Calculated properties

1. orthorhombic Ta₂NbIr₃ (space group #74): r2SCAN meta-GGA energy above the convex hull 0.0 meV/atom, cohesive energy Ec 7.93 eV per atom, N(EF) 0.67 per eV per atom, unrenormalized Sommerfeld coefficient γ0 9.42 mJ/(mol K²), crystal density 17.92 g/cm3, formation energy per atom including spin-orbit coupling -0.646 eV per atom
2. tetragonal MgMoNi₆ (space group #123): r2SCAN meta-GGA energy above the convex hull 16 meV/atom, cohesive energy Ec 4.48 eV per atom, N(EF) 0.24 per eV per atom, unrenormalized Sommerfeld coefficient γ0 4.48 mJ/(mol K²), crystal density 8.46 g/cm3
3. K2Ni2Se5 (space group C2/c): r2SCAN+rVV10 energy above the convex hull 96 meV/atom, cohesive energy Ec 3.41 eV per atom, N(EF) 0.41 per eV per atom, unrenormalized Sommerfeld coefficient γ0 8.82 mJ/(mol K²), crystal density 4.57 g/cm3
4. monoclinic Sr₇Ni (space group #15): r2SCAN meta-GGA energy above the convex hull 12 meV/atom, cohesive energy Ec 2.15 eV per atom, N(EF) 0.71 per eV per atom, unrenormalized Sommerfeld coefficient γ0 13.36 mJ/(mol K²), crystal density 2.81 g/cm3
5. Bi3GaS6 (space group Cmc21): r2SCAN+rVV10 CV at 50 K 87 J/(mol K), CV at 100 K 158 J/(mol K), CV at 200 K 216 J/(mol K), CV at 298 K 233 J/(mol K), CV at 600 K 245 J/(mol K), CV at 1000 K 248 J/(mol K)
6. tetragonal FeCo₄In₅ (space group #123): PBEsol+DMFT γ 62.96 mJ/(mol K²)
7. monoclinic Ag₆Ga₅ (space group #12): r2SCAN meta-GGA energy above the convex hull 96 meV/atom, cohesive energy Ec 2.77 eV per atom, N(EF) 0.29 per eV per atom, unrenormalized Sommerfeld coefficient γ0 7.6 mJ/(mol K²), crystal density 8.55 g/cm3
8. GdIn3O6 (space group P21/c): PET-OMat, harmonic, at constant volume, on a structure that the potential relaxed and DFT didn't constant-volume heat capacity CV at 298 K (MLIP, harmonic approximation) 207 J/(mol K)
9. orthorhombic Sr₄CoTaO₈ (space group #65): r2SCAN+U vibrational entropy at 50 K 20 J/(mol K), vibrational entropy at 100 K 80 J/(mol K), vibrational entropy at 200 K 207 J/(mol K), vibrational entropy at 298 K 311 J/(mol K), vibrational entropy at 600 K 526 J/(mol K), vibrational entropy at 1000 K 699 J/(mol K)
10. tetragonal TiCuP₂ (space group #129): r2SCAN meta-GGA energy above the convex hull 75 meV/atom, cohesive energy Ec 4.49 eV per atom, N(EF) 0.35 per eV per atom, unrenormalized Sommerfeld coefficient γ0 3.24 mJ/(mol K²), crystal density 5.30 g/cm3
11. TaMn2P2 (space group I4/mmm), on the lattice of ZrMn2P2: PBEsol+DMFT γ 15.460 mJ/(mol K²)
12. amorphous Ge₁₂Se₅₀Te₃₈: r2SCAN+rVV10 (remark: a learned potential made the glass) S_vib(300 K) 5.50 k_B per atom, zero-point energy 22.5 meV/atom
13. cubic Ce₆Mg₂₃As (space group #225): r2SCAN meta-GGA energy above the convex hull 0.0 meV/atom, cohesive energy Ec 2.40 eV per atom, N(EF) 0.65 per eV per atom, unrenormalized Sommerfeld coefficient γ0 45.9 mJ/(mol K²), crystal density 3.17 g/cm3
14. mitrofanovite Pt₃Te₄: r2SCAN+rVV10 CV at 50 K 70.7 J/(mol K), CV at 100 K 131.6 J/(mol K), CV at 200 K 161.7 J/(mol K), CV at 298 K 168.7 J/(mol K), CV at 600 K 172.9 J/(mol K), CV at 1000 K 174.3 J/(mol K)
15. rhombohedral CsBi(SeO₄)₂ (space group #148): r2SCAN meta-GGA CV at 50 K 88 J/(mol K), CV at 100 K 137 J/(mol K), CV at 200 K 196 J/(mol K), CV at 298 K 229 J/(mol K), CV at 600 K 275 J/(mol K), CV at 1000 K 289 J/(mol K)
16. tetragonal BaPdInSn₂ (space group #107): r2SCAN meta-GGA energy above the convex hull 9 meV/atom, cohesive energy Ec 3.68 eV per atom, N(EF) 0.32 per eV per atom, unrenormalized Sommerfeld coefficient γ0 3.80 mJ/(mol K²), crystal density 7.26 g/cm3, formation energy per atom including spin-orbit coupling -0.664 eV per atom
17. hexagonal Mg₃Au (space group #194): r2SCAN meta-GGA energy above the convex hull 19 meV/atom, cohesive energy Ec 2.55 eV per atom, N(EF) 0.27 per eV per atom, unrenormalized Sommerfeld coefficient γ0 2.60 mJ/(mol K²), crystal density 5.60 g/cm3, formation energy per atom including spin-orbit coupling -0.437 eV per atom
18. tetragonal MnRu₄Ge₃ (space group #139): r2SCAN meta-GGA energy above the convex hull 44 meV/atom, cohesive energy Ec 5.27 eV per atom, N(EF) 0.43 per eV per atom, unrenormalized Sommerfeld coefficient γ0 8.00 mJ/(mol K²), crystal density 10.41 g/cm3
19. trigonal LiAc₆Si₂S₁₄ (space group #143): r2SCAN+rVV10 energy above the convex hull 50 meV/atom, cohesive energy Ec 5.37 eV per atom, N(EF) 0.47 per eV per atom, unrenormalized Sommerfeld coefficient γ0 25.8 mJ/(mol K²), crystal density 5.41 g/cm3, formation energy per atom including spin-orbit coupling -2.008 eV per atom
20. tetragonal Ba₂Mg₄Sn₃Ge (space group #115): r2SCAN meta-GGA energy above the convex hull 33 meV/atom, cohesive energy Ec 3.00 eV per atom, N(EF) 0.27 per eV per atom, unrenormalized Sommerfeld coefficient γ0 6.3 mJ/(mol K²), crystal density 4.70 g/cm3, formation energy per atom including spin-orbit coupling -0.543 eV per atom
21. tetragonal CuAlS₂ (space group #115): r2SCAN meta-GGA direction-averaged CLTE at 300 K 7.302 ×10⁻⁶ K⁻¹, average Grüneisen parameter at 300 K 1.002, Cp(300 K) 86.96 J/(mol K), entropy at 298.15 K 105.60 J/(mol K)
22. NiPtF2 (space group R-3m): r2SCAN+rVV10 energy above the convex hull 527 meV/atom, cohesive energy Ec 4.38 eV per atom, N(EF) 0.33 per eV per atom, unrenormalized Sommerfeld coefficient γ0 3.08 mJ/(mol K²), crystal density 8.55 g/cm3, formation energy per atom including spin-orbit coupling -1.184 eV per atom
23. tetragonal Cs₃LaI₆ (space group #84): r2SCAN+rVV10 CV at 50 K 191 J/(mol K), CV at 100 K 230 J/(mol K), CV at 200 K 244 J/(mol K), CV at 298 K 247 J/(mol K), CV at 600 K 249 J/(mol K), CV at 1000 K 249 J/(mol K)
24. coulsellite (Na₃CaMg₃AlF₁₄): r2SCAN meta-GGA CV at 50 K 73 J/(mol K), CV at 100 K 205 J/(mol K), CV at 200 K 376 J/(mol K), CV at 298 K 453 J/(mol K), CV at 600 K 521 J/(mol K), CV at 1000 K 539 J/(mol K)
25. orthorhombic Sr₂RhIrAl₄ (space group #38): r2SCAN meta-GGA energy above the convex hull 22 meV/atom, cohesive energy Ec 4.52 eV per atom, N(EF) 0.45 per eV per atom, unrenormalized Sommerfeld coefficient γ0 8.56 mJ/(mol K²), crystal density 5.42 g/cm3, formation energy per atom including spin-orbit coupling -0.695 eV per atom
26. orthorhombic Y₃In₅ (space group #65): r2SCAN meta-GGA energy above the convex hull 64 meV/atom, cohesive energy Ec 3.60 eV per atom, N(EF) 0.44 per eV per atom, unrenormalized Sommerfeld coefficient γ0 8.40 mJ/(mol K²), crystal density 6.81 g/cm3
27. rhombohedral Ti₃MoC₄ (space group #166): r2SCAN meta-GGA energy above the convex hull 62 meV/atom, cohesive energy Ec 7.02 eV per atom, N(EF) 0.24 per eV per atom, unrenormalized Sommerfeld coefficient γ0 4.56 mJ/(mol K²), crystal density 5.88 g/cm3
28. tetragonal IrCoGa₂(110) surface (space group #123), film 6.3 angstroms in thickness: PBEsol+DMFT γ 19.864 mJ/(mol K²)
29. FeSi-type PtAl: Eliashberg theory (on r2SCAN's linear response, with PBEsol's spin-orbit correction) Sommerfeld coefficient γ (r2SCAN, SOC-corrected where applicable) 0.83 mJ/(mol K²), anisotropic Eliashberg Tc (r2SCAN, with any spin-orbit correction) 0.0 K, EPC constant λ 0.16, isotropic Eliashberg Tc 0.0 K, λ⟨ω²⟩ (r2SCAN, with any SOC correction) 81 meV², r2SCAN logarithmically averaged phonon energy ħω_log, with the spin-orbit coupling correction if any 15.4 meV [observed: Sommerfeld coefficient 0.86 mJ/(mol K²) (roughly, at low temperatures, from the heat capacity, on a single crystal)]
30. banalsite (Na₂BaAl₄Si₄O₁₆) (space group #45): r2SCAN meta-GGA CV at 50 K 65 J/(mol K), CV at 100 K 178 J/(mol K), CV at 200 K 340 J/(mol K), CV at 298 K 443 J/(mol K), CV at 600 K 586 J/(mol K), CV at 1000 K 637 J/(mol K)
31. amorphous Ta₀.₅₄Ge₀.₂₆Ti₀.₂O₂.₂₇: r2SCAN+rVV10 (remark: a learned potential made the glass) S_vib(300 K) 2.32 k_B per atom, zero-point energy 74.5 meV/atom
32. orthorhombic CaNiIn₂ (space group #63): r2SCAN meta-GGA CV at 50 K 38.8 J/(mol K), CV at 100 K 74.4 J/(mol K), CV at 200 K 92.0 J/(mol K), CV at 298 K 96.4 J/(mol K), CV at 600 K 98.8 J/(mol K), CV at 1000 K 99.6 J/(mol K)